First-principles data

We ran a learned potential on Ga6Ge32Sb13Se49 glass (at.%) and found that its density ρ is 4.871 g cm⁻³, its atom density is 35.793 atoms/nm³ and its average CN is 3.051.
When Li3AlH6 (No. 148) is calculated with r²SCAN, the bulk modulus K is 37 GPa. When it is measured, the bulk modulus is 32 GPa (powder, synchrotron X-ray diffraction in a diamond anvil cell).
When ordered Na1.5Li0.5PuO3 (No. 12) is calculated with r²SCAN, the energy above hull (E_hull) is 35 meV/atom, the E_coh is 4.97 eV/atom, the density ρ is 6.79 g cm⁻³ and the SOC-corrected formation energy is -2.625 eV/atom.
We ran r2SCAN+rVV10 on K3AmAs2S8 (No. 15) and found that its abs(m_spin) on Am (SOC) is 5.66 μ_B and its net spin moment with SOC is 5.84 μB per formula unit.
When Pt9ZnIn2 (No. 123) is calculated with r²SCAN (remark: metallic, and in good metals electrons carry most of the heat), the Pugh's ratio B/G is 3.22, the longitudinal speed of sound is 4.19 km/s, the sound velocity v_T (shear mode) is 1.97 km/s, the mean acoustic wave velocity is 2.21 km/s, the T_Debye is 263 K and the lower limit of lattice thermal conductivity is 0.72 W/(m K).
When GaI (No. 63) is calculated with HSE06 with spin-orbit coupling, the calculated band-gap energy is 2.0 eV.
We ran GGA-PBEsol on KScPo2 (No. 194) (remark: without LO-TO splitting) and found that its maximum zone-center phonon frequency (no LO-TO splitting) is 223 cm^-1.
When Y2Rh3Ir3B4 (No. 10) is calculated with r²SCAN, the reflectivity at 450 nm is 47 %, the reflectivity at 550 nm is 55 %, the reflectivity at 633 nm is 58 % and the reflectivity at 650 nm is 58 %.
We ran r²SCAN on Hf4InN (No. 10) and found that its imaginary part of the interband dielectric function at 0.5 eV is 54, its imaginary part of the interband dielectric function at 0.75 eV is 44, its imaginary part of the interband dielectric function at 1 eV is 34, its imaginary part of the interband dielectric function at 1.25 eV is 31, its imaginary part of the interband dielectric function at 1.5 eV is 25 and its imaginary part of the interband dielectric function at 2 eV is 20.
When MnF3 (No. 15) is calculated with r2SCAN+U, the conduction-band effective mass is 1.70 m_e.
When NaTbSi2O6 (P21/c) is calculated with r²SCAN, the conduction-band effective mass is 0.50 m_e.
When a Cl atom occupying an O lattice site (Cl_O) in Y6SeO12 (No. 148) (site 18f at 0.04 0.18 0.89, in equilibrium with the phases into which the crystal would decompose) is calculated with r2SCAN with HSE06 band edges, the formation energy with the Fermi level at midgap is 2.60 eV.
When Li6FeN4 (No. 137) is calculated with r²SCAN, the energy above hull (E_hull) is 0.0 meV/atom, the E_coh is 3.53 eV/atom and the density ρ is 2.57 g cm⁻³.
We ran GGA-PBEsol on CdGd3O (No. 166) (-1% uniaxial strain along [0001]) and found that its net magnetization is 0.0 Bohr magnetons per atom.
When Pd6NiAl (No. 123) is calculated with optPBE-vdW, the enthalpy of formation is -0.3 eV/atom.
When Sn6TeSe5 (No. 12) is calculated with r2SCAN+rVV10, the average net Bader charge per Sn atom is 0.87 e, the average net Bader charge per Te atom is -0.70 e and the average net Bader charge per Se atom is -0.91 e.
We ran HSE06, on the structure from r2SCAN+rVV10, of the electrons alone, at long wavelengths on MoO3-II (P21/m) and found that its n_HSE06 is 2.164 and its birefringence at the HSE06 level is 0.295. As measured, MoO3 (Pnma) has a refractive index of 2.3.
When amorphous Ta60Ba20La10Si10 oxide is calculated with r2SCAN+rVV10 (remark: a learned potential made the glass; this method failed its lab check; its conductivities tend to be low), the thermal conductivity (Allen-Feldman, 300 K) is 0.563 W/(m K) and the thermal diffusivity (300 K) is 0.269 mm²/s.
We ran r²SCAN on La8S (No. 189) and found that its cell volume per atom is 35 Å3/atom.
We ran GGA-PBEsol on BaCu2Al (No. 166) (+0.75% uniaxial strain along [0001]) and found that its lowest Γ-point phonon frequency excluding acoustic modes (imaginary reported as negative) is 55.41 cm^-1.
We ran Boltzmann equation in the hybrid HSE06 on Ba2NbVO6 (No. 139) (remark: without scattering by spins) and found that its anisotropy factor κ_lat(max)/κ_lat(min) at T = 300 K from the BTE with the HSE06 hybrid functional is 1.18, its HSE06 Boltzmann-transport lattice thermal conductivity κ_l along the poorest-conducting direction at 300 K is 5.93 W/(m K), its average lattice thermal conductivity at 300 K from the Boltzmann transport equation (HSE06) is 6.65 W/(m K) and its orientation-averaged phonon thermal conductivity at 300 K for a crystallite size of 50 nm, calculated with the HSE06 hybrid functional is 4 W/(m K).
We ran r²SCAN on Li2SrGeSe4 (No. 121) and found that its ab-plane hole mass is 0.60 m_e and its m*_h,∥c is 1.3 m_e.
We ran r2SCAN+U on NiMnCr2O6 (No. 146) (at 300 K) and found that its cubic anharmonic force as a percentage of the harmonic force at classical thermal displacements is 13, its percent 4-phonon contribution to τ⁻¹ of heat-carrying phonons is 2 and its tunnelling contribution as a percentage of thermal conductivity is 1.
We ran r2SCAN + spin-orbit coupling on conduction electrons in hexagonal LiCdBO3 and found that its Seebeck coefficient at 900 K and a carrier concentration of 1e+18 cm⁻³ is -546 μV/K, its Seebeck coefficient at 900 K and a carrier concentration of 1e+19 cm⁻³ is -349 μV/K and its Seebeck coefficient at 900 K and a carrier concentration of 1e+20 cm⁻³ is -166 μV/K.
When ZnZrNb2O8 (No. 15) is calculated with HSE, the cell volume per atom is 12 Å3/atom.
When Tl2InVF6 (P-1) is calculated with r2SCAN+U shifted to the HSE06 gap, the refractive index extrapolated to infinite wavelength is 1.85, the ion-clamped dielectric constant is 3.42, the real part of the complex refractive index at 589 nm is 1.90, the Δn (long-wavelength limit) is 0.056, the optical birefringence at 589 nm is 0.067 and the Abbe number is 24.
When WPd2 (Immm) is calculated with PET-OMAD-S (machine-learned potential), the lowest Γ-point phonon frequency excluding acoustic modes (imaginary reported as negative) is 121.2 cm^-1.
When Sr8ZnMn3Ge8O4S24 (No. 82) is calculated with r²SCAN, the shear elastic modulus is 21 GPa and the Young's modulus is 56 GPa.
When the (0001) surface of MnCo3 (P63/mmc) is calculated with r²SCAN, the work function φ is 4.5 eV.
We ran r2SCAN shifted to the HSE06 gap on Na3BS3 (No. 15) and found that its optical absorption edge at 1 μm⁻¹ (direct transitions only) is 4.17 eV, its calculated absorption onset energy minus bandgap is 0.54 eV, its optical absorption edge at 10 μm⁻¹ (direct transitions only) is 4.63 eV, its 589 nm absorption coefficient due to k-conserving transitions is 0.00 per μm and its η_max of an ideal 0.5 μm thick solar cell (direct transitions only) is 0.1 %.
We ran r2SCAN with HSE06 band edges on Ag vacancy in Ag2GaBSe4 (I-4) (site 2c at 0 0.5 0.25, in the growth that favours it most) and found that its formation energy (charge 0, Fermi level at VBM) is 0.76 eV and its formation energy (charge -1, Fermi level at VBM) is 0.81 eV.
We ran r²SCAN on Sc5SnGe2 (I4/mcm) and found that its EFG V_zz (Sn) is 0.21 ×10²¹ V/m², its EFG asymmetry (Sn) is 0.00, its EFG V_zz (Ge) is 4.83 ×10²¹ V/m², its EFG asymmetry (Ge) is 0.53, its magnitude of C_Q(Ge) is 22.9 MHz and its highest-frequency Ge NQR line is 3.73 MHz.